Calculated properties

r2SCAN+rVV10, harmonic run on TiTeS (P3m1, no. 156) finished: ratio of the lowest phonon gap's upper edge to its lower (1 if there is no gap) by r2SCAN = 1.11, zero-point energy by r2SCAN = 34.8 meV per atom, vibrational entropy at 298 K by r2SCAN = 94.8 J/(mol K), harmonic heat capacity at 298 K by r2SCAN = 69.0 J/(mol K)
LDA run on NaCl-type lithium iodide (LiI) finished: mean linear thermal expansion coefficient at 300 K = 41.70 10⁻⁶/K, mean Grüneisen parameter at 300 K = 2.008, heat capacity at constant pressure at 300 K = 51.18 J/(mol K), entropy at 298.15 K = 80.26 J/(mol K); vs measured: linear thermal expansion coefficient = 58 10⁻⁶/K (NaCl type), Grüneisen parameter = 2.19 (NaCl structure, from thermal data), heat capacity = 51 J/(mol K) (298.15 K, evaluated compilation), standard entropy = 86.8 J/(mol K) (298.15 K, evaluated compilation)
PET-MAD, harmonic, at constant volume, on a structure that the potential relaxed and DFT didn't run on MgPtAl2 (Cmcm), element: Pt finished: harmonic heat capacity at 298 K by a learned potential = 91.6 J/(mol K)
r2SCAN, quasi-harmonic to first order, at constant pressure, with the electrons' part, if any run on SrCdSbH (P4/nmm, no. 129) finished: heat capacity at constant pressure at 300 K by r2SCAN = 84.4 J/(mol K)
a learned potential, harmonic, at constant volume, on a structure that the potential relaxed and DFT didn't run on ZrSeO₃F₂ (Pnma, no. 62) finished: harmonic heat capacity at 298 K by a learned potential = 133.0 J/(mol K)
PBEsol, quasi-harmonic to first order, at constant pressure run on cinnabar-type mercury telluride (HgTe) finished: heat capacity at constant pressure at 300 K by PBEsol = 50.8 J/(mol K); vs measured: HgTe (F-43m): heat capacity = 53.8 J/(mol K) (300 K)
PBEsol, quasi-harmonic to first order, at constant pressure, with the electrons' part, if any run on holmium indium nitride Ho₃InN (Pm3̄m, no. 221) finished: heat capacity at constant pressure at 300 K by PBEsol = 118.0 J/(mol K)
PBEsol+DMFT at 600 K with a fixed double counting run on NiV3S6 (P1), double counting: fixed, kelvin: 600 finished: magnetic ions' share of the states at the poorer edge of the gap by DMFT, taken as 0 if there is no gap or a wide band sets it = 0.0 %, electronic heat capacity coefficient by DMFT = 49 mJ/(mol K²)